DFT results

Formula & Space group & Functional & Result & measured \\
\hline
Ca4Ru6O19 & I23 & r2SCAN meta-GGA & modulus of elasticity in shear 44 GPa; elastic modulus 117 GPa & - \\
Hf3Rh & P4/mmm & r2SCAN meta-GGA & modulus of elasticity in shear 57.5 GPa; elastic modulus 151 GPa; Poisson coefficient 0.31; calculated density 13.6 g/cm^3; bulk modulus B 135 GPa; AU 0.20 & - \\
C12H10O2 & P-1 & r2SCAN+rVV10 & modulus of elasticity in shear 7.1 GPa; elastic modulus 18.3 GPa; Poisson coefficient 0.29; calculated density 1.51 g/cm^3; bulk modulus B 14.0 GPa; AU 2.5 & - \\
Fe3Co2Pt4 & C2/m & r2SCAN meta-GGA & modulus of elasticity in shear 79.1 GPa; elastic modulus 211 GPa; Poisson coefficient 0.34; calculated density 14.6 g/cm^3; bulk modulus B 215 GPa; AU 1.5 & - \\
SbO(PO4) & P212121 & r2SCAN meta-GGA & modulus of elasticity in shear 59.5 GPa; elastic modulus 144 GPa; Poisson coefficient 0.21; calculated density 4.15 g/cm^3; bulk modulus B 76.4 GPa; AU 1.8 & - \\
Ti5GaAl2 & I4/mmm & r2SCAN meta-GGA & modulus of elasticity in shear 65.7 GPa; elastic modulus 167 GPa; Poisson coefficient 0.27; calculated density 4.68 g/cm^3; bulk modulus B 121 GPa; AU 1.6 & - \\
CoFe3V2O10 & P1 & r2SCAN+U & modulus of elasticity in shear 61 GPa; elastic modulus 162 GPa & - \\
C6H18B3Cl6N3Si3 & R3c & r2SCAN+rVV10 & modulus of elasticity in shear 5.5 GPa; elastic modulus 14.0 GPa; Poisson coefficient 0.28; calculated density 1.56 g/cm^3; bulk modulus B 10.3 GPa; AU 0.21 & - \\
Y2Sc2Ga2O & I4/mmm & r2SCAN meta-GGA & modulus of elasticity in shear 63.6 GPa; elastic modulus 153 GPa; Poisson coefficient 0.21; calculated density 4.95 g/cm^3; bulk modulus B 86.1 GPa; AU 0.21 & - \\
Sr3CaY3Se8 & R-3m & r2SCAN+rVV10 & modulus of elasticity in shear 34.6 GPa; elastic modulus 85.8 GPa; Poisson coefficient 0.24; calculated density 4.73 g/cm^3; bulk modulus B 54.8 GPa; AU 0.89 & - \\
Ti4V4Mo3 & C2/m & r2SCAN meta-GGA & modulus of elasticity in shear 51.5 GPa; elastic modulus 139 GPa; Poisson coefficient 0.35; calculated density 6.74 g/cm^3; bulk modulus B 149 GPa; AU 0.38 & - \\
Ti5Al2C3 & R-3m & r2SCAN meta-GGA & modulus of elasticity in shear 132 GPa; elastic modulus 309 GPa & - \\
cubic double perovskite Sr2CrReO6 & - & r2SCAN+U & modulus of elasticity in shear 99.1 GPa; elastic modulus 253 GPa; Poisson coefficient 0.27; calculated density 7.08 g/cm^3; bulk modulus B 187 GPa; AU 0.03 & bulk modulus 170 GPa (powder, 295 K, energy-dispersive synchrotron XRD in a diamond anvil cell) \\
SrPtIrO6 & P312 & r2SCAN meta-GGA & modulus of elasticity in shear 40.9 GPa; elastic modulus 109 GPa; Poisson coefficient 0.33; calculated density 7.47 g/cm^3; bulk modulus B 94.6 GPa; AU 0.73 & - \\
MgZrNi2 & Fm-3m & r2SCAN meta-GGA & modulus of elasticity in shear 56.5 GPa; elastic modulus 148 GPa; Poisson coefficient 0.31; calculated density 6.46 g/cm^3; bulk modulus B 128 GPa; AU 0.24 & - \\
inverse Heusler Fe2CoGa & - & r2SCAN meta-GGA & modulus of elasticity in shear 58 GPa; elastic modulus 156 GPa & - \\
Y6Sb2Te3S & C2/m & r2SCAN+rVV10 & modulus of elasticity in shear 39.7 GPa; elastic modulus 99.6 GPa; Poisson coefficient 0.26; calculated density 5.91 g/cm^3; bulk modulus B 67.9 GPa; AU 1.3 & - \\
BaCaSn3 & Cmce & r2SCAN meta-GGA & modulus of elasticity in shear 21.3 GPa; elastic modulus 52.8 GPa; Poisson coefficient 0.24; calculated density 5.34 g/cm^3; bulk modulus B 33.5 GPa; AU 0.10 & - \\
BaMgZn2Al2 & P-3m1 & r2SCAN meta-GGA & modulus of elasticity in shear 28.2 GPa; elastic modulus 71.3 GPa; Poisson coefficient 0.26; calculated density 4.19 g/cm^3; bulk modulus B 49.7 GPa; AU 0.57 & - \\
BaIrO5 & P-1 & r2SCAN meta-GGA & modulus of elasticity in shear 28 GPa; elastic modulus 73 GPa & - \\
Fe5AlSi4 & P4/mmm & r2SCAN meta-GGA & modulus of elasticity in shear 157 GPa; elastic modulus 391 GPa; Poisson coefficient 0.25; calculated density 6.71 g/cm^3; bulk modulus B 258 GPa; AU 0.03 & - \\
La2MgN & R3m & r2SCAN+rVV10 & modulus of elasticity in shear 22.0 GPa; elastic modulus 56.5 GPa; Poisson coefficient 0.29; calculated density 5.04 g/cm^3; bulk modulus B 44.3 GPa; AU 0.18 & - \\
Y4CoSe3 & P2/c & r2SCAN meta-GGA & modulus of elasticity in shear 43 GPa; elastic modulus 106 GPa & - \\
Ba2Ca2BiSbS & I4mm & r2SCAN+rVV10 & modulus of elasticity in shear 25.3 GPa; elastic modulus 62.0 GPa; Poisson coefficient 0.23; calculated density 4.80 g/cm^3; bulk modulus B 37.7 GPa; AU 0.72 & - \\